[r2SCAN meta-GGA] La2SiO5 (C2/c): volume V at T = 300 K = 15.60 Å^3/atom, density ρ at T = 300 K = 5.14 g/cm³, static bulk modulus B_0 = 70 GPa, bulk modulus B at 0 K = 69 GPa, bulk modulus B at 300 K = 68 GPa, C_p(300 K) = 151.2 J/(mol K)
[r2SCAN meta-GGA] CoLuC2 (Amm2): distance to the convex hull = 0.0 meV per atom, cohesive energy of the solid = 6.44 eV/atom, DOS(E_F) = 0.38 per eV per atom, unenhanced Sommerfeld coefficient γ = 3.56 mJ/(mol K²), crystal density = 9.50 g/cm³; vs observed: Sommerfeld coefficient = 5.92 mJ/(mol K²) (from 1.7 to 7.7 K, from the heat capacity, on a single crystal)
[r2SCAN+rVV10] Y8CS3 (R-3m): distance to the convex hull = 56 meV per atom, cohesive energy of the solid = 5.57 eV/atom, DOS(E_F) = 0.24 per eV per atom, unenhanced Sommerfeld coefficient γ = 6.8 mJ/(mol K²), crystal density = 4.50 g/cm³
[PBEsol+DMFT] Rh3Pt (Pm-3m): electronic heat capacity coefficient = 16.936 mJ/(mol K²)
[r2SCAN meta-GGA] Pt6Cu2Al (P42/mnm): distance to the convex hull = 3 meV per atom, cohesive energy of the solid = 5.47 eV/atom, DOS(E_F) = 0.50 per eV per atom, unenhanced Sommerfeld coefficient γ = 10.71 mJ/(mol K²), crystal density = 17.22 g/cm³, SOC-corrected formation energy = -0.395 eV/atom
[r2SCAN meta-GGA] a-Fe57Ni12Si17B14 (at.%) (remark: a learned potential made the glass): vibrational entropy at 300 K = 2.97 k_B per atom, zero point energy E_ZP = 48.8 meV per atom
[r2SCAN meta-GGA] Mg6ScY (P-6m2): distance to the convex hull = 16 meV per atom, cohesive energy of the solid = 2.35 eV/atom, DOS(E_F) = 0.84 per eV per atom, unenhanced Sommerfeld coefficient γ = 15.84 mJ/(mol K²), crystal density = 2.42 g/cm³
[PET-OMAD-S (machine-learned potential)] PbSi5 (Imm2): min. optical phonon freq. at Γ (imag. as negative) = 72.25 cm^-1, average linear CTE at 300 K = 0.588 10⁻⁶/K, Gruneisen gamma at 300 K = 0.082, isobaric heat capacity at 300 K = 127.20 J/(mol K), standard entropy at 298.15 K = 160.14 J/(mol K)
[r2SCAN meta-GGA] Sn4AuK3 (Pmmn): isochoric heat capacity C_V at T = 50 K = 117.6 J/(mol K), isochoric heat capacity C_V at T = 100 K = 170.4 J/(mol K), isochoric heat capacity C_V at T = 200 K = 191.2 J/(mol K), isochoric heat capacity C_V at T = 298 K = 196.0 J/(mol K), isochoric heat capacity C_V at T = 600 K = 198.4 J/(mol K), isochoric heat capacity C_V at T = 1000 K = 199.2 J/(mol K)
[PBEsol+DMFT] LaPdSi (I41md), +0.75% uniaxial strain along [110]: electronic heat capacity coefficient = 4.110 mJ/(mol K²)
[PBEsol+DMFT] GaV2Ta (P4/mmm): electronic heat capacity coefficient = 7.736 mJ/(mol K²)
[r2SCAN meta-GGA] Ru6Ti5Sb (Immm): distance to the convex hull = 6 meV per atom, cohesive energy of the solid = 6.05 eV/atom, DOS(E_F) = 0.24 per eV per atom, unenhanced Sommerfeld coefficient γ = 6.6 mJ/(mol K²), crystal density = 9.11 g/cm³, SOC-corrected formation energy = -0.738 eV/atom
[r2SCAN meta-GGA] Au9In4: volume change on formation from the elements = -6.54 %, heat of formation = -188 kJ/mol, signed distance to the convex hull of competing phases (negative if stable) = 29 kJ/mol, elastic modulus = 58.1 GPa, bulk modulus (K) = 113 GPa, shear modulus G = 21 GPa
[r2SCAN meta-GGA] RhReHf2 (Fm-3m): distance to the convex hull = 25 meV per atom, cohesive energy of the solid = 7.15 eV/atom, DOS(E_F) = 0.20 per eV per atom, unenhanced Sommerfeld coefficient γ = 1.88 mJ/(mol K²), crystal density = 15.57 g/cm³, SOC-corrected formation energy = -0.717 eV/atom
[r2SCAN meta-GGA] Zr4Nb2Au3C3 (C2/c): distance to the convex hull = 62 meV per atom, cohesive energy of the solid = 6.42 eV/atom, DOS(E_F) = 0.57 per eV per atom, unenhanced Sommerfeld coefficient γ = 16.0 mJ/(mol K²), crystal density = 10 g/cm³, SOC-corrected formation energy = -0.707 eV/atom
[DFT (PBEsol)] ScYSi2O7 (C2): average linear CTE at 300 K = 1.900 10⁻⁶/K, Gruneisen gamma at 300 K = 0.354, isobaric heat capacity at 300 K = 187.4 J/(mol K), standard entropy at 298.15 K = 175.2 J/(mol K)